DFT results

Task: estimate the r2SCAN+rVV10 result for rhombohedral PtCu2CsCl8 in R-3.
Answer: formation energy per atom -1.0 eV/atom

Task: estimate the r2SCAN+rVV10 result for RuBr3 in P63/mcm.
Answer: mean phonon frequency 145 cm⁻¹, T_D derived from the average phonon frequency 278 K, largest frequency gap in the phonon band structure 25 cm⁻¹, zero-point energy 26.9 meV atom⁻¹ and specific heat capacity at constant volume c_V (T = 298 K) 0.279 J/g·K
In experiments on RuBr3 (BiI3-type honeycomb, R-3), the Debye temperature is 159 K (powder, calorimetric, relaxation calorimetry).

Task: estimate the r2SCAN+rVV10 shifted to the HSE06 gap result for cubic Fr2SeBr6 in Fm-3m.
Answer: long-wavelength index of refraction 2.28, high-frequency dielectric constant ε_∞ 5.21, real part of the complex refractive index at 589 nm 2.54, Abbe number 4.8, absorption threshold for vertical transitions at α = 1 μm⁻¹ 2.81 eV and computed absorption onset relative to the band gap 0.26 eV

Q: What does r2SCAN give for orthorhombic InPt2Y in Amm2?
A: The Y 4d PDOS at E_F (states/eV/Y atom) is 0.29, the Pt 5d PDOS at E_F (states/eV/Pt atom) is 0.15, the In 5s PDOS at E_F (states/eV/In atom) is 0.063 and the In 5p PDOS at E_F (states/eV/In atom) is 0.26.

Q: What does r2SCAN+rVV10 give for rhombohedral GaI2 in R3c?
A: The electron effective mass m* is 1.30 m_e.

Task: estimate the r2SCAN result for monoclinic NpY2Li3S6 in C2/m.
Answer: E_above_hull 13 meV atom⁻¹, E_coh 4.97 eV/atom, density 4.16 g cm⁻³ and formation enthalpy with spin-orbit coupling -2.028 eV/atom

Task: estimate the r2SCAN + SOC result for Ba3Fe2PtO9 in P63mc.
Answer: magnetic anisotropy energy density -0.85 MJ/m³ and MCA energy -0.53 meV per magnetic atom

Q: What does HSE06 give for triclinic C17H9Cl2NO3Pb in P-1?
A: The computed bandgap is 2.3 eV.